* cubic boron phosphide: r²SCAN+rVV10 (remark: without LO-TO splitting) highest zone-center phonon 822 cm-1 [experimental value: highest zone-centre phonon 794 cm⁻¹ (zinc blende, 300 K, Raman scattering)]